DFT results

formula	space group	case	theory	volume per atom [Å3/atom]	lab value
SrPb4Te2Se3	Cm	-	HSE06	32	-
triclinic CsCo(SO4)2	P-1	-	r2SCAN+U	15	-
hexagonal gold indium antimonide (Au4InSb3)	P-6m2	-	r2SCAN+rVV10	23	-
tetragonal barium iron rhenium oxide (Ba2FeReO6)	I4/mmm	-	r2SCAN+U	13	-
Na3As	P63cm	-	HSE06	25	Na3As (P63/mmc): volume = 25.17 Å³/atom (diffraction)
tetragonal strontium silver arsenide (SrAg6As2)	P4/mmm	at 6 GPa	OFR2	18	-
monoclinic rubidium nickel lead oxide (Rb2NiPbO4)	P2/m	-	r2SCAN	15	-
hexagonal SmH3	P-3c1	-	r2SCAN	10	-